DFT results

| formula | symmetry | system | method | result | expt. |
|---|---|---|---|---|---|
| Zr2Co21B6 | Fm-3m | - | r2SCAN with spin–orbit coupling | spin magnetisation 1.09 T | - |
| bismuth tetroxide | No. 136 | started as Imma | optB88-vdW | calculated band gap 0.00 eV | BiO2 (C2/c): optical gap = 2.0 eV (at an unstated temperature) |